With r2SCAN, we obtain for Fe5Co8Ga3 (space group Pm-3m) a maximum local magnetic moment of 3.02 μB, a magnetic polarization J of 1.60 T, an unsigned degree of spin polarisation at EF of 94 % and a lowest energy among non-FM spin configurations, referenced to FM of 116 meV per magnetic atom.

Calculations on cubic LaUPt₄ (space group #216) with PBE yield a net magnetic moment μ of 0.46 μ_B/atom.

With r2SCAN, of the electrons alone, we obtain for trigonal BaZnTh₂N₄ (space group #164) a Δn of 0.024 and an index of refraction of 2.633.

Calculations on hexagonal K₂Te₂ (space group #189) with HSE06 yield a calculated band-gap energy of 0.96 eV.

With revPBE, we obtain for rhombohedral GeTe (-2% biaxial strain in the (0001) plane) a hole effective mass (harmonic mean over directions) of 0.200 m₀. Experiment gives GeTe (R3m) a hole mass of 0.3 m_e (2e+20 carriers per cm³, density-of-states).

Calculations on NaLiCo2O4 (space group R-3m) (1 + 1 superlattice) with PET-MAD-S 1.6 (machine-learned potential) yield a Hill shear modulus of 92.37 GPa, a VRH Young's modulus of 229.7 GPa, an elastic stiffness constant C11 of 340.5 GPa, an elastic stiffness constant C12 of 96.80 GPa, an elastic stiffness constant C13 of 64.87 GPa and an elastic stiffness constant C33 of 237.3 GPa.

With VASP (PBEsol with hybrid band edges), we obtain for 10^17.3 cm⁻³ Cd-doped GaAs from growth at 600 °C and anion share 0 a log₁₀ of the hole density in cm⁻³ of 17.26, an acceptor level above the valence band maximum of 0.0272 eV and a dopant chemical potential relative to saturation of 0.0643 eV.

With HSE06, we obtain for ScYAl2O6 (space group R3) a calculated band-gap energy of 6.69 eV.

Calculations on tetragonal Al₂BAs₃ (space group #119) (on the lattice of Al2BP3) with PBEsol yield a calculated band-gap energy of 0.41 eV.

With optB86b-vdW, we obtain for orthorhombic ordered Sn₀.₅Ge₀.₅S (space group #26) an energy cost of exfoliation per unit area (ΔE_exf) of 34.8 meV/Å^2.

Calculations on trigonal SrCd₂Cl₆ (space group #162) with r2SCAN+rVV10 yield a maximum Brillouin figure of merit n⁷p²/(ρv) of 155 10⁻⁹ m² s/kg, a pressure derivative of the average refractive index (dn/dP) of 12.08 10⁻³ per GPa, a largest stress-optical coefficient of 11.75 per TPa and a maximum acousto-optic figure of merit M2 for longitudinal waves of 6.73 10⁻¹⁵ s³/kg.

With r2SCAN, we obtain for Hg2InNbF6 (space group R3) a calculated direct band gap of 0.58 eV.

Calculations on NbCu (space group P63/mmc) with vdW-DF2 yield an elastic stiffness constant C11 of 144.2 GPa, an elastic stiffness constant C12 of 150.8 GPa, an elastic stiffness constant C13 of 110.2 GPa, an elastic stiffness constant C33 of 172.6 GPa and an elastic stiffness constant C44 of 49.52 GPa.

With PBE+D2, we obtain for antifluorite Li2S (space group Fm-3m) (at 6 GPa) a cell volume per atom of 13.7 Å³ per atom. As measured, Li2S (Fm-3m) at ambient pressure has a volume of 15.62 Å³/atom (diffraction).

Calculations on tetragonal Mo₂RuCu (space group #99) with PBE (remark: doubtful: it includes the strain energy of another functional's geometry) yield a ΔEf of 0.22 eV/atom.

With HSE06, we obtain for trigonal SrZn₂P₂ (space group #164) a calculated direct band gap of 1.82 eV. Experimentally, SrZn2P2 (P-3m1) has a smallest direct gap of 1.89 eV (powder, diffuse reflectance).